MoMnRuRh (P4mm, No. 99) | DFT-r2SCAN | formation energy -0.1 eV/atom
MoIr (P$\bar{3}$m1, No. 164) | DFT-PBEsol | formation energy 0.1 eV/atom
K$_{2}$TiGeSe$_{4}$ (Fddd, No. 70) | r2SCAN+rVV10 | formation energy -1.1 eV/atom
LaAlS3 (Pnma) | DFT-PBE | calculated smallest direct gap 2.28 eV
NbSe$_{2}$ (Fd$\bar{3}$m, No. 227) | DFT-r2SCAN | V/N 23 A^3/atom [expt.: NbSe2 (P-6m2): volume 22.24 Å³/atom (diffraction)]
half-Heusler LiMgSb | DFT-PBE | E$_{hull}$ (compound itself excluded from the hull) -76 meV per atom
AgPb$_{2}$BS$_{4}$ (Amm2, No. 38) | DFT-HSE06 | calculated smallest direct gap 1.91 eV
SnSi2 (P3m1) | PET-OMAD-S (machine-learned potential) | stiffness matrix element C44 28.59 GPa | VRH Poisson's ratio 0.283 | Vickers hardness (empirical model) 4.969 GPa | longitudinal sound velocity v$_{l}$ (polycrystalline) 5.240 km s⁻¹ | transverse sound velocity v$_{t}$ of the polycrystalline aggregate 2.884 km s⁻¹ | elastic Debye temperature θ$_{D}$ 329.7 K